DFT results

compound  symmetry  case  functional  independent-particle refractive index in the long-wavelength limit  static birefringence Δn (IPA)  experiment
orthorhombic Ba2SiO4  Pnma  gap: HSE06, wavelength: 589, thickness: 500  r²SCAN with independent particles and HSE06's gap, at long wavelengths  1.796  0.023  refractive index = 1.81 (at 589 nm, least principal value, immersion)